Calculated properties

formula & symmetry & case & functional & remark & calculated band gap [eV] & experimental value \\
\hline
ilmenite-type MgGeO3 & R-3 & -2% uniaxial strain along [0001] & HSE06 & - & 6.0 & unstrained MgGeO3 (Pbca): optical gap = 5.68 eV (polycrystal, 295 K, diffuse reflectance) \\
GdCeSi$_{2}$I$_{2}$ & P3m1, trigonal & - & HSE06 & - & 0.0 & - \\
Al$_{2}$Hf$_{4}$CF & P$\bar{3}$m1, trigonal & on the lattice of Hf4Al2CN & HISS+SOC & - & 0.0 & - \\
Tb3FeCr2Te4 & P4mm & - & r2SCAN & 4f levels left out & 0.0 & - \\
Fe$_{3}$Ge$_{2}$O$_{8}$ & Cmce, orthorhombic & - & HSE06 & - & 0.9 & - \\
BaTe$_{3}$ & P$\bar{4}$2$_{1}$m, tetragonal & - & r2SCAN & - & 1.1 & - \\
PuAgFrS$_{3}$ & Cmcm, orthorhombic & - & HSE06 & - & 1.3 & - \\
Co2PdSi2 & P4/mbm & +1.2% biaxial strain in the (100) plane & TASK & - & 0.0 & - \\
CoU$_{2}$S$_{5}$ & C2/c, monoclinic & - & LDA & - & 0.0 & - \\
TiSe3 & Cmcm & - & HSE06+D3(BJ) & doubtful & 0.4 & - \\
SnSc$_{6}$Ge$_{2}$S$_{3}$ & C2/m, monoclinic & - & r2SCAN & - & 0.0 & - \\
InB$_{5}$P$_{3}$As$_{3}$ & Cm, monoclinic & +1.5% shear strain between [100] and [010] & PBEsol & - & 0.0 & - \\
body-centered cubic Nb & - & -2% biaxial strain in the (001) plane & SG4 & - & 0.0 & unstrained Nb (Im-3m): band gap = 0 eV (a metal, no gap) \\
InAc$_{2}$SbO$_{7}$ & Imma, orthorhombic & - & HSE06 & - & 3.4 & - \\
C$_{6}$H$_{11}$I$_{3}$N$_{2}$O & P2$_{1}$/c, monoclinic & at 2 GPa & HSE06 & - & 3.0 & - \\
PbTh$_{7}$ & Fm$\bar{3}$m, cubic & - & r2SCAN & - & 0.0 & - \\
Ag$_{5}$LaSe$_{4}$ & Immm, orthorhombic & - & r2SCAN & - & 0.0 & - \\
K$_{2}$Mg[B$_{6}$O$_{7}$(OH)$_{6}$]$_{2}$·4H$_{2}$O & P$\bar{1}$, triclinic & - & HSE06 & - & 7.5 & - \\
NiTeO$_{3}$ & Pnma, orthorhombic & - & HSEsol & - & 3.7 & - \\
CuZnSr$_{2}$O$_{4}$ & Amm2, orthorhombic & - & r2SCAN & - & 0.0 & - \\
Cr$_{2}$PdBaO$_{8}$ & P$\bar{3}$, trigonal & - & r2SCAN & - & 1.1 & - \\
Hf$_{4}$SiN$_{3}$ & P6$_{3}$/mmc, hexagonal & - & HSE06 & - & 0.0 & - \\
cubic perovskite SnCaO$_{3}$ & Pm$\bar{3}$m, cubic & - & r2SCAN50 & - & 7.7 & SnCaO3 (Pnma): band gap = 4.4 eV (powder, diffuse reflectance) \\
ordered CsSn$_{0.5}$Ge$_{0.5}$I$_{3}$ & Fm$\bar{3}$m, cubic & - & HSE06 & - & 0.6 & CsSn0.5Ge0.5I3 (alloy, R3m): band gap = 1.5 eV (film, optical absorption) \\